Calculated properties

r2SCAN+rVV10 gives Pu3PbK3Se8 [R-3m] an occupation n_3p per K atom of 6.0, a potassium 3p band centre (filled states only, Fermi level at zero) of -13.91 eV, an occupation n_6s per Pb atom of 1.9, a lead 6s band centre (filled states only, Fermi level at zero) of -6.70 eV, an occupation n_6p per Pb atom of 1.6 and an occupation n_6d per Pu atom of 2.2. r2SCAN gives Ga3Pd4Si [R3] a formation energy of -0.61 eV atom⁻¹. r2SCAN gives Cs3SiH3I2 [P3m1] a formation energy of -0.89 eV atom⁻¹. r2SCAN gives RhV2C [P63/mmc] a dNN(V–C) of 2.00 Å and a dNN(V–Rh) of 2.66 Å. r2SCAN+U predicts that MgMnV4O12 [C2] has a magnitude of CQ(Mn) of 21.6 MHz and a highest ν_NQR(Mn) of 6.08 MHz. r2SCAN gives PtCeSi2 [Cmcm] a plasma frequency of 2.86 eV, an rms band velocity at the Fermi level of 2.95 ×10⁵ m/s, a figure of merit ρ0λ of 20.6 ×10⁻¹⁶ Ω m², a lowest Drude plasma frequency of 2.40 eV, a maximum plasma energy ħω_p of 3.11 eV and a ρ × λ (best axis) of 17.9 ×10⁻¹⁶ Ω m². r2SCAN gives Mg2Ge2As3P [C2] a nb of 3.046, a refractive index n for polarisation along θ = 25° from z, φ = 180° from x of 3.052 and a refractive index n for polarisation along θ = 65° from z, φ = 0° from x of 3.181. r2SCAN predicts that MgGa2O4 [R3m] has a wavenumber ν̃ of the most intense IR line of 376 cm⁻¹, an infrared intensity IIR of the strongest IR-active phonon of 1556 km/mol, a summed IR intensity ΣI_IR of 4414 km/mol and a highest infrared-active longitudinal optical mode frequency of 729 cm⁻¹. r2SCAN with spin–orbit coupling predicts that TaCrGaO6 [P42nm] has an orbital contribution to the Cr magnetic moment with spins oriented along the c axis of -0.030 Bohr magnetons, an orbital contribution to the Ta magnetic moment with spins oriented along the c axis of -0.003 Bohr magnetons, a Cr orbital moment for magnetization along the a axis of -0.035 Bohr magnetons and a Ta orbital moment for magnetization along the a axis of -0.002 Bohr magnetons. r2SCAN+U predicts that Sr2LuWO6 [C2/m] has a ratio of bulk modulus to shear modulus of 2.41, a P-wave velocity VP of 5.62 km/s, a transverse acoustic velocity of 2.90 km/s, an average acoustic velocity of 3.25 km/s, a ΘD of 405 K and a minimal lattice thermal conductivity (k_min) of 1.1 W/(m·K). r2SCAN gives Sn2Pd5La [Immm] an interband ε2 at 3 eV of 9.3 and an interband ε2 at 5 eV of 5.7. r2SCAN with spin–orbit coupling predicts that MnCo2PtN [P4/mmm] has a Pt orbital moment for magnetization along the a axis of 0.093 Bohr magnetons and a N orbital moment for magnetization along the a axis of 0.003 Bohr magnetons. r2SCAN gives ZnTiS3O12 [R3c] a pressure derivative of the band gap of 67.1 meV/GPa, a theoretical volumetric deformation potential of the energy gap of -4.05 eV, a theoretical direct band gap deformation potential ∂Eg,dir/∂ln V of -3.98 eV and an incompressibility K of 60.4 GPa. r2SCAN predicts that Cr2InSe4 [Fd-3m] has a mean Bader effective charge QB of In of 1.06 e, a mean Bader effective charge QB of Cr of 1.23 e and a mean Bader effective charge QB of Se of -0.88 e. optB86b-vdW predicts that Sn3AuBa [I4mm] has a cell volume per atom of 28.5 Å3/atom. When it is measured, the volume is 27.75 Å³/atom (293 K, diffraction). r2SCAN predicts that BaPdZn6 [P4/mmm] has a barium electric field gradient (Vzz) of -1.39 ×10²¹ V/m², an electric field gradient asymmetry η at the barium nucleus of 0.00, a magnitude of CQ(Ba) of 7.90 MHz, a highest ν_NQR(Ba) of 3.95 MHz, a palladium electric field gradient (Vzz) of 1.95 ×10²¹ V/m² and an electric field gradient asymmetry η at the palladium nucleus of 0.00. r2SCAN+U predicts that MgV8(PO4)12 [P1] has an occupation n_3d per V atom of 2.9, a centroid of the occupied V 3d PDOS (E_VBM = 0) of -4.23 eV, an occupation n_3p per P atom of 1.0, a centroid of the occupied P 3p PDOS (E_VBM = 0) of -6.25 eV, an occupation n_2p per O atom of 5.0 and a centroid of the occupied O 2p PDOS (E_VBM = 0) of -4.03 eV. r2SCAN+U gives PdMnTeO6 [P-31c] a Mn RMS displacement per axis at 0 K of 0.044 Å, a Pd RMS displacement per axis at 0 K of 0.029 Å, a Te RMS displacement per axis at 0 K of 0.029 Å and an O RMS displacement per axis at 0 K of 0.053 Å. HSE06 with spin–orbit coupling predicts that the CdTe/ZnTe heterojunction, coherently strained to (001)-oriented Zn0.5Cd0.5Te has a conduction-band edge of the second layer above that of the first layer of 0.504 eV, a valence-band edge of the first layer above that of the second layer of -0.0161 eV, a theoretical energy gap of the first layer of 1.22 eV and a theoretical energy gap of the second layer of 1.71 eV. Measurements on the interface of ZnTe with CdTe find a valence band offset of 0.1 eV (in size). r2SCAN+rVV10 gives La3AlC3 [Pmma] a cell volume per atom of 21.7 Å3/atom. r2SCAN gives La3TiSb5 [P63/mcm] a total e–ph coupling constant of 0.36, a share of the total EPC constant due to the three lowest-frequency phonon branches of 10 %, a critical temperature for superconductivity of 0.00 K, a superconducting critical temperature Tc (anisotropic calculation) of 0.24 K, a phonon-enhanced Sommerfeld coefficient of 10 mJ/(K² mol of formula units) and an electronic density of states N(EF) for both spin directions of 0.36 per eV per atom. MS0 predicts that C26H26Br2N2Te3 [P-1] has a theoretical Eg^dir of 0.955 eV. EV93 gives NbSrNO2 [I4cm] (+1% uniaxial strain along [110], other dimensions held) a theoretical energy gap of 1.58 eV. Experiment gives unstrained NbSrNO2 (perovskite) an optical gap of 1.8 eV (powder, approximate value). r2SCAN gives Ba2Pd6AuP [C2/m] a Ba 5d contribution to N(EF) in states per eV per Ba atom of 0.15, a Pd 4d contribution to N(EF) in states per eV per Pd atom of 0.21, an Au 5d contribution to N(EF) in states per eV per Au atom of 0.079 and a P 3p contribution to N(EF) in states per eV per P atom of 0.55. r2SCAN gives Al3Zn4CuY2 [P-4m2] an elastic modulus c11 of 146 GPa, an elastic modulus c12 of 40.8 GPa, an elastic modulus c13 of 69.6 GPa, an elastic modulus c33 of 127 GPa, an elastic modulus c44 of 47.8 GPa and an elastic modulus c66 of 46.0 GPa. HSE06 predicts that PaNiNaSe3 [Cmcm] has a theoretical energy gap of 1.33 eV. r2SCAN+D3(BJ) predicts that α-SnO (-3% uniaxial strain along [110], other dimensions held) (remark: without LO-TO splitting) has a highest phonon wavenumber at q = 0 (without LO–TO splitting) of 534 cm⁻¹. r2SCAN predicts that Zn3CuMg2 [P63/mmc] has a maximum ρλ over the transport axes of 13.8 ×10⁻¹⁶ Ω m². HSE06 predicts that MgSbSe2I [C2/m] (+0.8% uniaxial strain along [100]) has a theoretical energy gap of 1.93 eV. r2SCAN gives IrNi2 [Immm] an elastic modulus c11 of 449 GPa, an elastic modulus c12 of 200 GPa, an elastic modulus c13 of 127 GPa, an elastic modulus c22 of 334 GPa, an elastic modulus c23 of 186 GPa and an elastic modulus c33 of 458 GPa. r2SCAN gives ZrCaAs [I4/mmm] a net magnetic moment μ of 0.00 μ_B/atom. r2SCAN with spin–orbit coupling gives K2S3 [Cmc21] a thermopower S (undoped, T = 900 K) of -798 μV K⁻¹.